DFT results

[r2SCAN meta-GGA] monoclinic manganese iron cobalt germanide MnFe5CoGe [Cm] (remark: doubtful): cell volume per atom = 11.9 Å³/atom
[r²SCAN+U] tetragonal ordered Sr1.5Ca0.5MnO4 [P4mm]: cell volume per atom = 12.5 Å³/atom
[r2SCAN meta-GGA] hexagonal intermetallic LaV6Sn6 [P6/mmm]: cell volume per atom = 20.0 Å³/atom
[r2SCAN meta-GGA] tetragonal intermetallic NiIr8 [I4/mmm]: cell volume per atom = 13.9 Å³/atom
[r2SCAN meta-GGA] rhombohedral vanadium aluminum carbide V5Al2C3 [R-3m]: cell volume per atom = 11.2 Å³/atom
[r²SCAN+rVV10] monoclinic tantalum palladium telluride Ta4Pd3Te16 [C2/m]: cell volume per atom = 27.2 Å³/atom [measured: volume = 26.26 Å³/atom (diffraction)]
[r2SCAN meta-GGA] Ir2CrAl [I4/mmm]: cell volume per atom = 13.6 Å³/atom
[PBEsol+D3] tetragonal cesium cadmium oxide Cs2CdO2 [I4/mmm]: cell volume per atom = 25.7 Å³/atom
[r²SCAN+U] trigonal rubidium lithium uranium chloride Rb3Li2UCl9 [P-3m1]: cell volume per atom = 28.4 Å³/atom
[r²SCAN+rVV10] rhombohedral potassium barium cadmium bromide K2BaCdBr6 [R3]: cell volume per atom = 36.5 Å³/atom
[r²SCAN+rVV10] orthorhombic BaGdCuSe2S [Cmcm]: cell volume per atom = 24.6 Å³/atom
[r2SCAN meta-GGA] orthorhombic manganese rhodium boride MnRhB2 [Amm2]: cell volume per atom = 9.4 Å³/atom
[r²SCAN+SOC] orthorhombic strontium yttrium gold sulfide SrYAuS3 [Cmcm]: cell volume per atom = 22.8 Å³/atom
[r²SCAN+rVV10] Rb3Sb2OCl10 [I4/mmm]: cell volume per atom = 28.6 Å³/atom
[r2SCAN meta-GGA] BaFe2O4 [Cmc21]: cell volume per atom = 15.4 Å³/atom [measured: volume = 15.40 Å³/atom (diffraction)]
[rev-vdW-DF2] PbS [Cmcm]: cell volume per atom = 26.0 Å³/atom [measured: PbS (Fm-3m): volume = 26.06 Å³/atom (250 K, diffraction)]